Simulation summary

Q: What does LDA give for a TiZnZr4(110) slab (P4/mmm) (film 6.5 angstroms in thickness)?
A: The workfunction is 3.48 eV.

Task: estimate the GGA-PBEsol result for AlMnSi (I4mm).
Answer: lowest zone-centre optic mode frequency (negative when imaginary) 304.4 cm⁻¹

Task: estimate the r²SCAN result for V2CoRh (P4/mmm).
Answer: average volume per atom 12.6 Å³ per atom

Task: estimate the r²SCAN + spin-orbit coupling result for YScS3 (Pnma).
Answer: spin-splitting energy ΔE (VB) 0.00 meV, valence-band spin-splitting constant 0.00 eV Å, conduction-band spin splitting 0.00 meV and k-linear conduction-band spin-splitting coefficient 0.00 eV Å

Q: What does r²SCAN give for Sr2RhZrO6 (Fm-3m)?
A: The unscreened Drude plasma energy is 2.03 eV, the lowest volume plasmon energy Ep is 0.97 eV, the extent of the optically clear region above the plasmon energy is 3.17 eV, the solar absorptance αs (opaque) is 81 %, the fraction of daylight transmitted by a 10-nm-thick film is 89 % and the avg. Im ε_inter for λ from 800 to 2500 nm is 0.17.

Q: What does phonons alone in PBEsol, with the spins held in order, at 300 K give for Bi2KMn2 (I4/mmm)?
A: The phonon-limited electrical resistivity at room temperature is 223.87 μΩ cm and the phonon-limited electron MFP at room temperature is 3.8 nm.

Q: What does r²SCAN give for Hf3S4 (Pm-3m)?
A: The magnetic moment per atom is 0.00 μ_B/atom.

Q: What does HSE06 + spin-orbit coupling give for hole carriers in Cs2Pd3Se4 (Fmmm)?
A: The S (900 K, doping 1e+18 cm⁻³) is 732 uV/K, the S (900 K, doping 1e+19 cm⁻³) is 533 uV/K, the S (900 K, doping 1e+20 cm⁻³) is 335 uV/K and the S (900 K, doping 1e+21 cm⁻³) is 139 uV/K.

Task: estimate the r²SCAN+rVV10 result for a-B0.69Ca0.31O1.34 (remark: a learned potential made the glass; this method failed its lab check; its conductivities tend to be low).
Answer: vibrational thermal conductivity at 600 K in the Allen–Feldman model 0.887 W/(m K)

Task: estimate the r²SCAN+U result for perovskite FeO3Yb.
Answer: oxygen 2p occupation number per atom 5.0 and O 2p-band center vs. VBM (occupied states) -2.57 eV

Q: What does the bands' velocities (r²SCAN, with PBEsol's spin-orbit correction) give for rock salt CHf?
A: The r²SCAN intraband plasma frequency with spin-orbit coupling correction, if any is 3.38 eV.

Task: estimate the HSE result for Rb2CoMnS4 (Fddd).
Answer: calculated energy band gap 0.71 eV

Q: What does r²SCAN give for BaPtSi3 (I4mm)?
A: The resistivity ρa at room temperature is 22 μΩ cm and the resistivity parallel to c at room temperature is 39 μΩ cm.

Task: estimate the r²SCAN with HSE06 band edges result for a C atom occupying a N lattice site in GeMg2N4Sn (Pmn2_1) (4b site (0.23, 0.82, 0.11), in equilibrium with the compound's decomposition products) (remark: further charges may be stable).
Answer: formation energy E_f of the defect with charge +3 for a Fermi level at the top of the valence band 3.55 eV, formation energy E_f of the defect with charge +2 for a Fermi level at the top of the valence band 3.78 eV, formation energy E_f of the defect with charge +1 for a Fermi level at the top of the valence band 4.03 eV, formation energy E_f of the defect with charge 0 for a Fermi level at the top of the valence band 4.21 eV and formation energy E_f of the defect with charge -1 for a Fermi level at the top of the valence band 6.06 eV

Task: estimate the r²SCAN result for Al3Ca3CuGe2 (P-62m).
Answer: resistivity–mean free path product along the worst axis 40.2 ×10⁻¹⁶ Ω m²

Task: estimate the r²SCAN result for Ge2Pd8Te (C2/m).
Answer: Vzz(Ge) -2.47 ×10²¹ V/m², asymmetry parameter of the electric field gradient at Ge 0.42, magnitude of the Ge quadrupole coupling constant 11.7 MHz, maximum germanium nuclear quadrupole resonance (NQR) frequency 1.92 MHz, Vzz(Te) 6.13 ×10²¹ V/m² and asymmetry parameter of the electric field gradient at Te 0.20

Q: What does BEEF-vdW give for a neutral Au vacancy in Ba4Rh2AuZn (P-6m2) (32-atom cell)?
A: The mean density of states in a window of roughly ±0.4 eV centred on EF is 0.768 states/eV per atom.

Q: What does r²SCAN with HSE06 band edges give for an O atom occupying an As lattice site in As2PtSi3 (P1) (at (0.94, 0.56, 0.59), Wyckoff 1a)?
A: The ZPL of the conduction-band-to-defect transition (initial charge state +1) is 0.51 eV, the lattice relaxation energy for electron capture by the +1 charge state is 0.49 eV, the mean phonon energy ħω for electron capture at q = +1 is 11 meV, the lower limit of the Huang-Rhys parameter for electron capture at q = +1 is 46.3 and the classical NMP barrier (e⁻ capture, initial charge state +1) is 0.00 eV.

Q: What does r²SCAN with HSE06 band edges give for Te vacancy in ScAlTeO6 (P-31c) (remark: further charges may be stable)?
A: The transition level ε(4+/3+) measured from the VBM is 0.41 eV, the transition level ε(4+/3+) measured down from the CBM is 4.89 eV, the transition level ε(3+/2+) measured from the VBM is 1.30 eV, the transition level ε(3+/2+) measured down from the CBM is 3.99 eV, the transition level ε(2+/+) measured from the VBM is 1.59 eV and the transition level ε(2+/+) measured down from the CBM is 3.71 eV.

Q: What does r²SCAN give for the interface between ZrSi and SiGe(110)?
A: The γ_int is 1.29 J/m2.

Task: estimate the r²SCAN result for Cr3MnB4 (Pmm2).
Answer: B–B nearest-neighbor distance 1.78 Å, dNN(Cr–B) 2.15 Å and dNN(Mn–B) 2.15 Å

Task: estimate the r²SCAN result for Au2La6S (P2_1/c).
Answer: plasma frequency ωp 1.37 eV, vF,rms 1.57 ×10⁵ m/s, ρλ 45.4 ×10⁻¹⁶ Ω m², smallest intraband plasma frequency 1.26 eV, maximum plasma energy ħω_p 1.46 eV and product of bulk resistivity and mean free path (ρ0λ) along the optimal axis 40.1 ×10⁻¹⁶ Ω m²

Task: estimate the GGA-PBEsol result for Ge2Hf2NiPt (P-4m2).
Answer: average volume per atom 17.6 Å³ per atom

Task: estimate the r²SCAN result for LiNi2P2 (I4/mmm).
Answer: average volume per atom 12.7 Å³ per atom
Measurements on it find a volume of 13.04 Å³/atom (diffraction).

Task: estimate the GGA-PBEsol result for AsAu2O8PSr2 (Amm2).
Answer: CBM effective mass 0.45 m₀

Task: estimate the r²SCAN+U result for Cs2FeO4 (Pnma).
Answer: rms vibrational amplitude of cesium along a single axis at T = 298 K 0.146 Å, rms vibrational amplitude of iron along a single axis at T = 298 K 0.120 Å and rms vibrational amplitude of oxygen along a single axis at T = 298 K 0.165 Å

Q: What does r²SCAN+rVV10 give for CuRu2Y3 (P4/mmm)?
A: The mean density of states in a window of roughly ±0.2 eV centred on EF is 0.543 states/eV per atom.

Task: estimate the r²SCAN result for CaN2Sr (C2/m).
Answer: vibrational Helmholtz energy A_vib at 50 K 54 meV atom⁻¹, vibrational Helmholtz energy A_vib at 100 K 51 meV atom⁻¹, vibrational Helmholtz energy A_vib at 200 K 39 meV atom⁻¹, vibrational Helmholtz energy A_vib at 298 K 17 meV atom⁻¹, vibrational Helmholtz energy A_vib at 600 K -88 meV atom⁻¹ and vibrational Helmholtz energy A_vib at 1000 K -284 meV atom⁻¹

Task: estimate the r²SCAN result for AuSe3Y4 (Cmmm).
Answer: stiffness coefficient c11 118 GPa, stiffness coefficient c12 29.8 GPa, stiffness coefficient c13 74.9 GPa, stiffness coefficient c22 157 GPa, stiffness coefficient c23 25.2 GPa and stiffness coefficient c33 127 GPa

Q: What does r²SCAN give for BaNiAgP (P4/nmm)?
A: The B0 is 53 GPa.

Task: estimate the r²SCAN result for Hf3PtRu2 (P4/mmm).
Answer: average volume per atom 17.3 Å³ per atom

Task: estimate the HSE result for hoernesite (Mg3(AsO4)2·8H2O).
Answer: calculated energy band gap 6.35 eV